DFT results

r²SCAN+SOC gives AlNbC (R3m) an electronic density of states near the Fermi level (within about 0.2 eV) of 0.190 states/eV per atom and a mean magnitude of the group velocity on the Fermi surface of 5.903 10⁵ m/s.
DFT (LDA) predicts that half-Heusler LuAuSn has a lowest Γ-point phonon frequency excluding acoustic modes (imaginary reported as negative) of 137.2 1/cm.
DFT (r2SCAN) gives LaPtGa₄ (Cmcm) (no spin) an incompressibility of 90 GPa.
PBE+D3(BJ) predicts that Li₃Sb (Fm3̄m) has an atomic volume of 16.2 A^3/atom. In experiments on it, the volume is 17.75 Å³/atom (diffraction).
DFT-PBE gives Na₂Nb₃B₁₄ (P6/mmm) a formation enthalpy of -0.23 eV/atom.
DFT-PBE gives a neutral tellurium self-interstitial (Teᵢ) in ordered Cd₀.₅Zn₀.₅Te (R3m) (28-atom cell, from the pure elements) a formation energy of 1.56 eV.
WC gives Na2Te (Fm-3m) a harmonic mean of the directional hole effective masses of 0.642 m0.
DFT (r2SCAN) gives FeNiB (P4/mbm) a G of 100 GPa and a Young's modulus E of 264 GPa.
r²SCAN+U gives VP₂O₇ (C2/c) a formation enthalpy of -2.44 eV/atom.
DFT-PBEsol predicts that fluorite-type SrBr₂ has a Poisson's ratio from the Hill-averaged bulk and shear moduli of 0.340, a polycrystalline longitudinal elastic wave velocity v_l of 3.338 km s⁻¹, a v_t (polycrystal) of 1.643 km s⁻¹ and a Debye temperature (elastic) of 172.0 K.
r²SCAN+rVV10 predicts that a 2D form of ScGe₂SbS₅ (two layers, parallel, S over S) has a bilayer binding energy of 0.181 J/m^2.
r²SCAN+rVV10 gives Pa2O5 (Ima2) a crystal density of 10.55 g/cm^3 and a cohesive energy of 7.86 eV/atom. In the lab, Pa2O5 (cubic fluorite-related, Fm-3m) shows a density of 11.14 g/cm³.
PBEsol predicts that GaN: GaN with 1 C, 1 O and 1 H added, and 2 Ga and 1 N removed, structure f53adb has an energy change from the start of -14.42 eV.
DFT-PBEsol gives TiMoN (I41md) a lowest Γ-point phonon frequency excluding acoustic modes (imaginary reported as negative) of 107.9 1/cm.
DFT (r2SCAN) gives Pt₄B₃ (R3m) an incompressibility of 215 GPa.
DFT (r2SCAN) gives Li₃NbO₃ (P6̄m2) a crystal density of 4.00 g/cm^3, a formation energy with respect to competing phases of 189 meV atom⁻¹ and a cohesive energy of 4.96 eV/atom.
DFT-PBE predicts that Nb₃IrB₄ (Pmmm) has a crystal density of 9.66 g/cm^3, a formation energy with respect to competing phases of 48 meV atom⁻¹, a cohesive energy of 7.37 eV/atom and an electronic DOS g(E_F) of 0.53 per eV per atom.
WC gives Sr₂AsBr (R3̄m) a Debye temperature (elastic) of 221.7 K.
r²SCAN+rVV10 predicts that InSnTe (P4/nmm) has a magnetization M of 0.00 Bohr magnetons per atom.
r²SCAN+rVV10 predicts that LiGaI4 (Pc) has a crystal density of 4.25 g/cm^3 and a cohesive energy of 2.58 eV/atom.
r²SCAN+rVV10 predicts that Sn₂SeCl₂ (P3̄m1) has a mean conduction-band effective mass parallel to the layers of 0.25 m0.
DFT (r2SCAN) gives YGe₂ (Cmmm) a fraction of incident solar radiation absorbed by a flat surface of 39 %, a quasi-static Q_LSPR (−ε_1/ε_2) at 555 nm of 0.29, a R(555 nm) of 61 %, a T_vis (daylight, 10 nm thick film) of 23 % and a reflectance contrast between polarisations at 555 nm of 9 points.
GW (G₀W₀@PBE) predicts that zinc-blende CdS (F4̄3m) (+4.5% biaxial strain in the (001) plane) has a computed bandgap of 1.67 eV. In experiments on unstrained CdS (sphalerite, F-43m), the band gap is 2.4 eV.
DFT (LDA) gives KO3Br (R3m) (+3.6% biaxial strain in the (0001) plane) a computed minimum vertical band gap of 3.175 eV.